Calculated properties

r²SCAN predicts that RaBaWO5 (#62) has a shear modulus of elasticity of 45 GPa and a Young's modulus E of 115 GPa.
r2SCAN+U predicts that 9R-cesium nickel trifluoride has a Cs root mean square displacement (1D RMSD) at 298 K of 0.115 angstrom, a Ni root mean square displacement (1D RMSD) at 298 K of 0.088 angstrom and a F root mean square displacement (1D RMSD) at 298 K of 0.111 angstrom.
HSE06 + spin-orbit coupling predicts that p-type transport in CsAuTe (#51) has a maximum power factor divided by relaxation time at 300 K with a Seebeck coefficient magnitude of at least 100 μV/K of 4.5 ×10¹⁰ W/(m K² s).
r2SCAN+rVV10 gives TiSnS2 (#156) (remark: elastically unstable) a stiffness coefficient c11 of 127 GPa, a stiffness coefficient c12 of 37.3 GPa, a stiffness coefficient c13 of 14.2 GPa, a stiffness coefficient c33 of 109 GPa, a stiffness coefficient c44 of -10.3 GPa and a stiffness coefficient c14 of 2.1 GPa.
r²SCAN gives TiRhCuSn (#216) (remark: without LO-TO splitting) a maximum zone-center phonon frequency (no LO-TO splitting) of 210 cm^-1.
HSE gives Mg2Hg2SSe3 (#160) (remark: doubtful: it includes the strain energy of another functional's geometry) a formation energy from the elements of -0.87 eV per atom.
r²SCAN predicts that MnScCr2Se6 (#146) has a magnitude of e²qQ/h at the Sc site of 0.347 MHz and a max. NQR freq. (Sc) of 0.074 MHz.
r²SCAN predicts that YTa4C4 (#87) has a resistivity–mean free path product along the worst axis of 28.2 ×10⁻¹⁶ Ω m².
r2SCAN+rVV10 predicts that a (113)-oriented surface of ScZn2Ge (#123) has a surface energy per unit area of 1.32 J/m^2.
HSE predicts that InAl4Sb3As2 (I-4m2) has a formation energy from the elements of -0.35 eV per atom.
r²SCAN predicts that Pd2Pt2Cu3 (#12) has a formation energy from the elements of -0.11 eV per atom.
r²SCAN gives YMgZn4 (#191) a plasma energy ħω_p of 5.82 eV, a Fermi velocity vF (rms) of 6.97 ×10⁵ m/s, an electrical resistivity times electron MFP of 10.7 ×10⁻¹⁶ Ω m², a minimum plasma frequency of 5.54 eV, a highest plasma frequency ωp in any direction of 5.96 eV and a resistivity–mean free path product along the best axis of 10.2 ×10⁻¹⁶ Ω m².
HSE gives hcp cobalt (+2% uniaxial strain along [1-100]) (remark: doubtful: it relaxed to a cell whose proportions differ from the given one's by over 8%) a magnetic moment of 2.14 μB per atom. When unstrained Co (P63/mmc) is measured, the saturation moment per atom is 1.71 μB.
r²SCAN gives Fe5Sn7 (I4mm) a maximum spin moment within an atomic sphere of 2.64 μB.
r2SCAN+D3(BJ) gives K2CdSnCl6 (R3) (on the lattice of K2CdSnBr6) (remark: doubtful) an electron band mass of 0.50 mₑ.
GGA-PBEsol predicts that a (11-20)-oriented surface of η-Ti3N2 (#166) (6.0 Å film) has an E_vac − EF of 3.16 eV.
r2SCAN+rVV10 with HSE06 band edges predicts that a Sn antisite on the Zn site in Ag2ZnSnTe4 (#82) (remark: further charges may be stable) has a ZPL (h⁺ capture at q = 0) of 0.53 eV, a structural relaxation energy after a defect of charge 0 captures a hole of 0.31 eV, an average phonon energy for hole capture in charge state 0 of 10 meV and a classical nonradiative hole-trapping barrier (defect charge 0 before capture) of 0.04 eV.
r²SCAN predicts that Sr6CdSn(BO3)6 (#148) has a stiffness coefficient c15 of 11.2 GPa.
r2SCAN+rVV10 with HSE06 band edges gives Se-site O in RbAgSe4 (#19) (site 4a at 0.19 0.86 0.1) (remark: further charges may be stable) a trap level Et − Ev (+2/0) of 0.04 eV and a trap depth Ec − Et (+2/0) of 1.91 eV.
r²SCAN predicts that ScHfFeIr (#216) has a L* value of 75, an a* value of -1, a CIELAB yellow-blue coordinate b* of 0.00 and a chroma (C*ab) of 1.
SevenNet-0 (machine-learned potential) predicts that Sn-site Cu in rock-salt tin monoselenide (1 in 16) has a substitution energy E_sub of 0.51 eV.
r²SCAN predicts that the (0001) surface of TlYbS2 (R-3m) (ending in half a plane of Tl over S) has a surface relaxation Δz of the outer Tl atoms (relative to the slab center, outward positive) of -0.38 angstrom.
RS-DDH predicts that BeCd3S2Se2 (R3m) has a theoretical minimum direct band gap of 2.009 eV.
PBEsol+DMFT predicts that Ba3Ti2O6 (#139) has a largest long-lived d-shell local moment in the paramagnetic state of 0.273 μB and a maximum instantaneous local moment of a d shell of 1.305 μB.
HSE gives a slab cut parallel to the (001) plane of strontium monogermanide (about 10 Å thick, with Ca for the outermost Sr) a theoretical E_gap of 0.00 eV.
r2SCAN+rVV10 with HSE06 band edges gives Sn on Sb's site in Sb8Se3S9 (P-1) (site 2i at 0.14 0.82 0.53, in the growth that favours it most) a formation energy in the +1 charge state with the Fermi level at the valence band maximum of -0.01 eV, a formation energy in the 0 charge state with the Fermi level at the valence band maximum of 0.66 eV and a formation energy in the -1 charge state with the Fermi level at the valence band maximum of 1.13 eV.
HSE gives a B antisite on the N site complexed with B-site Al in hexagonal boron nitride a magnetic moment (q = +2) of 0 μB, a magnetic moment (q = +1) of 1 μB, a magnetic moment (q = 0) of 0 μB, a magnetic moment (q = -1) of 1 μB and a magnetic moment (q = -2) of 0 μB.
r²SCAN gives a (100)-oriented surface of Ca2PdAuAl4 (#38) (terminated by a half-occupied layer of CaAu, with Al beneath) an E_vac − EF of 3.12 eV.
r²SCAN gives DyRu4B4 (#142) an ε2 at 3 eV excluding the intraband (Drude) term of 18 and an ε2 at 5 eV excluding the intraband (Drude) term of 8.8.
r2SCAN+rVV10 predicts that Ta2PdS5 (#63) has a volume-normalized absorption cross section of a small nanosphere in water (400–700 nm) of 9.3 μm²/μm³ and a volume-normalized absorption cross section of a small nanosphere in water (700–1350 nm) of 3.4 μm²/μm³.
r2SCAN + spin-orbit coupling predicts that DyCuSn (#194) (remark: The undoped crystal's own electrons and holes change the coefficient by 10 μV/K or more up to 10²¹ per cm³ at 300 K, up to 10²¹ at 600 K and up to 10²¹ at 900 K, and the second set's often at heavier doping and lower temperature too. Those values, of which some even have their sign reversed, hang on the overlap, and on giving electrons and holes the same relaxation time. r2SCAN can close a real gap. In the DFT code and without spin-orbit coupling, HSE06 gives these bands no gap) has an undoped electrical conductivity over relaxation time at 300 K of 200 ×10¹⁸ per Ω m s, an undoped electrical conductivity over relaxation time at 600 K of 200 ×10¹⁸ per Ω m s and an undoped electrical conductivity over relaxation time at 900 K of 200 ×10¹⁸ per Ω m s.
r2SCAN+rVV10 gives CaAgScCl6 (#163) a magnitude of e²qQ/h at the Cl site of 12.5 MHz and a max. NQR freq. (Cl) of 7.15 MHz.